compound, source, unit-cell volume
"Li2CdSiO4 (Pnma, Z = 4, diffraction)", lab-measured, "355.4 Å³, or 11.11 Å³ per atom"
"NH6ZnC6PO6 (P21/m, Z = 2, 293 K, diffraction)", lab-measured, "434.6 Å³, or 10.35 Å³ per atom"
"La (P63/mmc, 4 atoms per cell, four-layer hexagonal close-packed cell)", lab-measured, "150.1 Å³, or 37.53 Å³ per atom"
"Cs2TiCl6 (Fm-3m, Z = 4, diffraction)", lab-measured, "1067 Å³, or 29.64 Å³ per atom"